omega-Zr (P6/mmm) by r²SCAN -> ΔSC 0.29 meV, relative spread of the superconducting gap 39 %, London length λL 62 nm, ξ 190 nm, phonon-enhanced Sommerfeld coefficient 3.1 mJ/(K² mol of formula units), Fermi-level density of states g(EF) summed over spin 0.84 per eV per atom [experiment: Zr (P63/mmc): Sommerfeld coefficient 2.8 mJ/(mol K²) (normal state, high-purity sample, low-temperature calorimetry)]
TiV3Co8 (P-4m2) by PBEsol+DMFT -> Sommerfeld coefficient γ 99.46 mJ/(mol K²)
ordered W0.25Mo0.75B (Imm2) by r²SCAN -> formation energy relative to the convex hull 0.0 meV atom⁻¹, cohesion energy 6.70 eV/atom, Fermi-level density of states 0.31 per eV per atom, γ_band 1.46 mJ/(mol K²), D_calc 10.37 g/cm3, formation energy per atom including spin-orbit coupling -0.485 eV/atom
Sr6PdAu2 (Pnnm) by r²SCAN -> formation energy relative to the convex hull 16 meV atom⁻¹, cohesion energy 2.94 eV/atom, Fermi-level density of states 0.38 per eV per atom, γ_band 8.10 mJ/(mol K²), D_calc 4.61 g/cm3, formation energy per atom including spin-orbit coupling -0.529 eV/atom
Co4Rh (I4/m), at a pressure of 8 GPa by PBEsol+DMFT -> Sommerfeld coefficient γ 46.650 mJ/(mol K²)
ScZr4N (C2/c) by r²SCAN -> formation energy relative to the convex hull 64 meV atom⁻¹, cohesion energy 5.93 eV/atom, Fermi-level density of states 0.96 per eV per atom, γ_band 13.56 mJ/(mol K²), D_calc 5.77 g/cm3
PtSi (P4/nmm) by GGA-PBEsol -> frequency of the lowest Γ-point optical mode (negative values denote imaginary frequencies) 99.22 cm⁻¹, direction-averaged CLTE at 300 K 9.784 ×10⁻⁶ K⁻¹, linear thermal expansion coefficient perpendicular to the c axis at 300 K 11.42 ×10⁻⁶ K⁻¹, c-axis coefficient of thermal expansion (CTE) at 300 K 6.520 ×10⁻⁶ K⁻¹, Grüneisen coefficient at a temperature of 300 K 2.224, heat capacity at 300 K under constant pressure 46.30 J/(mol K) [experiment: PtSi (Pnma): linear thermal expansion coefficient 14 10⁻⁶/K (298 K), linear thermal expansion coefficient 12.9 10⁻⁶/K (along c, from room temperature to about 950 K, by x-ray diffraction, on a powder)]
Sc4HfTaCo6 (I4/mmm) by PBEsol+DMFT -> Sommerfeld coefficient γ 49.63 mJ/(mol K²)
Au5AlBi (P4/mmm) by r²SCAN -> formation energy relative to the convex hull 101 meV atom⁻¹, cohesion energy 3.34 eV/atom, Fermi-level density of states 0.32 per eV per atom, γ_band 5.32 mJ/(mol K²), D_calc 14.46 g/cm3, formation energy per atom including spin-orbit coupling -0.044 eV/atom
Pd3Cu13 (P4/mmm) by r2SCAN, quasi-harmonic to first order, at constant pressure, with the electrons' part, if any -> r2SCAN isobaric heat capacity at 300 K 392 J/(mol K)
ZrRhZnIn (F-43m) by PBEsol+DMFT -> Sommerfeld coefficient γ 4.720 mJ/(mol K²)
ZnCN2 (I-42d) by r²SCAN -> vibrational entropy at 50 K 6.4 J/(mol K), vibrational entropy at 100 K 21.2 J/(mol K), vibrational entropy at 200 K 50.4 J/(mol K), vibrational entropy at 298 K 74.0 J/(mol K), vibrational entropy at 600 K 126.4 J/(mol K), vibrational entropy at 1000 K 170.8 J/(mol K)
YCu2 (Imma) by r2SCAN with the coupling to phonons -> electronic heat capacity coefficient calculated with r2SCAN, after any correction for spin-orbit interaction 6.59 mJ/(mol K²) [experiment: Sommerfeld coefficient 6.69 mJ/(mol K²) (polycrystal, heat capacity fit)]
AlB2-type YB2 by r2SCAN, harmonic -> vibrational entropy S_vib at 298 K (r2SCAN) 46.2 J/(mol K), highest Γ-point phonon frequency without LO-TO splitting (r2SCAN) 613 cm⁻¹, frequency of the most unstable phonon mode from r2SCAN (negative, or 0 if all modes are stable) 0 cm⁻¹, lowest zone-centre optical mode frequency calculated with r2SCAN (negative if imaginary) 351 cm⁻¹, avg. phonon freq. (DFT, r2SCAN) 405 cm⁻¹, zero-point energy (r2SCAN) 75.3 meV atom⁻¹
FeNiB (Ima2) by r²SCAN -> formation energy relative to the convex hull 51 meV atom⁻¹, cohesion energy 5.38 eV/atom, Fermi-level density of states 0.47 per eV per atom, γ_band 3.33 mJ/(mol K²), D_calc 7.80 g/cm3
Ag2MgGeO4 (I-4) by r²SCAN -> heat capacity at constant volume (50 K) 50.4 J/(mol K), heat capacity at constant volume (100 K) 84.8 J/(mol K), heat capacity at constant volume (200 K) 132.0 J/(mol K), heat capacity at constant volume (298 K) 157.6 J/(mol K), heat capacity at constant volume (600 K) 185.6 J/(mol K), heat capacity at constant volume (1000 K) 194.4 J/(mol K)
Y2Te4O11 (C2/c) by r²SCAN -> heat capacity at constant volume (50 K) 66 J/(mol K), heat capacity at constant volume (100 K) 162 J/(mol K), heat capacity at constant volume (200 K) 275 J/(mol K), heat capacity at constant volume (298 K) 333 J/(mol K), heat capacity at constant volume (600 K) 394 J/(mol K), heat capacity at constant volume (1000 K) 413 J/(mol K)
Pt2AuGa4 (C2/m) by r²SCAN -> formation energy relative to the convex hull 17 meV atom⁻¹, cohesion energy 4.26 eV/atom, Fermi-level density of states 0.34 per eV per atom, γ_band 5.67 mJ/(mol K²), D_calc 11.65 g/cm3, formation energy per atom including spin-orbit coupling -0.520 eV/atom
La4FeZn (C2/c) by r²SCAN -> formation energy relative to the convex hull 111 meV atom⁻¹, cohesion energy 3.65 eV/atom, Fermi-level density of states 0.95 per eV per atom, γ_band 13.38 mJ/(mol K²), D_calc 6.28 g/cm3
MgMnTeO6 (P312) by r2SCAN+U -> vibrational entropy at 50 K 4.5 J/(mol K), vibrational entropy at 100 K 23.4 J/(mol K), vibrational entropy at 200 K 78.3 J/(mol K), vibrational entropy at 298 K 133.2 J/(mol K), vibrational entropy at 600 K 261.0 J/(mol K), vibrational entropy at 1000 K 369.0 J/(mol K)
Cu2MnIn (Fm-3m) by r²SCAN -> heat capacity at constant volume (50 K) 36.0 J/(mol K), heat capacity at constant volume (100 K) 71.2 J/(mol K), heat capacity at constant volume (200 K) 91.2 J/(mol K), heat capacity at constant volume (298 K) 95.6 J/(mol K), heat capacity at constant volume (600 K) 98.8 J/(mol K), heat capacity at constant volume (1000 K) 99.2 J/(mol K)
NaNiMnTe3 (P21/m) by r²SCAN -> formation energy relative to the convex hull 102 meV atom⁻¹, cohesion energy 3.12 eV/atom, Fermi-level density of states 0.42 per eV per atom, γ_band 6.00 mJ/(mol K²), D_calc 5.53 g/cm3, formation energy per atom including spin-orbit coupling -0.489 eV/atom
Sc2Tc3Si4 (P21/c), temperature: 300 by self-consistent phonons (a learned potential corrected by r2SCAN, on DFT's structure as the potential relaxed it when warm) -> lattice vibrational entropy at T = 300 K (SCPH, ML force field corrected to r2SCAN) 211.5 J/(mol K), dynamical stabilization temperature (SCPH, r2SCAN-corrected potential) 0.0 K, SCPH anharmonicity σ at T = 300 K excluding zero-point fluctuations (interatomic potential corrected to the r2SCAN level) 0.16
Ti5Si (R32) by r2SCAN+DMFT at 600 K with a fixed double counting -> smaller of the magnetic-ion shares of the valence and conduction band edge states in DMFT, taken as 0 when no gap exists or a wide band sets it 0.00 %, electronic heat capacity coefficient by DMFT 11.4 mJ/(mol K²)